{"compound": "monoclinic SmPO4", "space_group": "P2_1/c", "method": "HSEsol", "remark": "of the electrons alone, at long wavelengths", "refractive index": 1.79, "birefringence": 0.0626}
{"compound": "wolframite-type MgMoO4", "space_group": "P2/c", "system": "structure relaxed with r2SCAN+D4", "method": "r2SCAN meta-GGA", "remark": "of the electrons alone, at long wavelengths", "refractive index": 2.12, "birefringence": 0.261, "experiment": "MgMoO4 (C2/m): refractive index = 1.83 (powder, at 589 nm, middle principal value, grain immersion in white light)"}